Computed values

SrP₃ (C2/m, monoclinic) was studied in r²SCAN, where its average volume per atom equals 22.4 Å^3/atom. AuInTe₂ (I4̄2d, tetragonal) was studied in PET-OMAD-S (machine-learned potential), where its average volume per atom equals 32.9 Å^3/atom. Li2Al2TiSi3O12 (P21) was studied in r²SCAN, where its average volume per atom equals 13.7 Å^3/atom. FrNaCdS₂ (I4̄m2, tetragonal) was studied in r2SCAN+rVV10, where its average volume per atom equals 27.9 Å^3/atom. Within r²SCAN, Ca2Fe4Si3As (Amm2) is found to have an average volume per atom of 16.3 Å^3/atom. In the lab, HfMo2 (Fd-3m) shows a volume of 17.93 Å³/atom (diffraction). HfMo2 (I4/mmm) was studied in r²SCAN, where its average volume per atom equals 17.3 Å^3/atom. Within r2SCAN+D3(BJ), Be₂F₃I (Cm, monoclinic) is found to have an average volume per atom of 18.7 Å^3/atom. Within r²SCAN, BaC₂O₂N₂ (R3̄c, rhombohedral) is found to have an average volume per atom of 14.1 Å^3/atom. Within r2SCAN+D3(BJ), C₂H₈ClNOGe (P1̄, triclinic) (pressurized to 1.5 GPa) is found to have an average volume per atom of 9.7 Å^3/atom. As measured, unstrained Ti (P63/mmc) has a volume of 17.66 Å³/atom (diffraction). Within TM, α-Ti (P6₃/mmc, hexagonal) (uniaxially strained by +0.5% along [112̄0]) is found to have an average volume per atom of 17.2 Å^3/atom. V₂Sn (I4/mmm, tetragonal) (pressurized to 9 GPa) was studied in rVV10, where its average volume per atom equals 15.4 Å^3/atom. When PbSe (Fm-3m) is measured, the volume is 28.45 Å³/atom (120 K, diffraction). Within r²SCAN, rocksalt PbSe (Fm3̄m, cubic) is found to have an average volume per atom of 29.5 Å^3/atom. Within r²SCAN, Ag₃AsSe₄ (P4̄3m, cubic) ((111) biaxial strain, ε = -2.4%) is found to have an average volume per atom of 25.6 Å^3/atom. Within r²SCAN, Ba₂InTiO₆ (Fm3̄m, cubic) is found to have an average volume per atom of 14.0 Å^3/atom. Within r²SCAN, HfCo₄Ge₃ (I4/mmm, tetragonal) (remark: doubtful: it relaxed to a cell whose proportions differ from the given one's by over 8%) is found to have an average volume per atom of 12.9 Å^3/atom. Mn₆Fe₃Co₂Ni (Cm, monoclinic) ((001) biaxial strain, ε = +0.5%) was studied in PET-OMAD-S (machine-learned potential), where its average volume per atom equals 10.1 Å^3/atom. Within PBEsol, Nb₅Ru (P4/mmm, tetragonal) ((001) biaxial strain, ε = +1%) is found to have an average volume per atom of 16.9 Å^3/atom. Within r2SCAN+rVV10, HfW17Se36 (P-6m2) is found to have an average volume per atom of 20.8 Å^3/atom. SrCaLaTaO₆ (Cm, monoclinic) was studied in HSE06, where its average volume per atom equals 14.7 Å^3/atom. Within PBEsol, HfPtAu₂ (P4/mmm, tetragonal) is found to have an average volume per atom of 17.3 Å^3/atom. TiVCo2Sb2 (I-42d) was studied in r²SCAN, where its average volume per atom equals 16.6 Å^3/atom. Within r2SCAN+U, Sr₃Ti₂O₆ (Immm, orthorhombic) is found to have an average volume per atom of 14.1 Å^3/atom. Within r²SCAN, Ag₃Zn₄Ga (P4/mmm, tetragonal) is found to have an average volume per atom of 15.7 Å^3/atom. Co₂Ni₃In (P3̄m1, trigonal) was studied in r²SCAN, where its average volume per atom equals 12.4 Å^3/atom.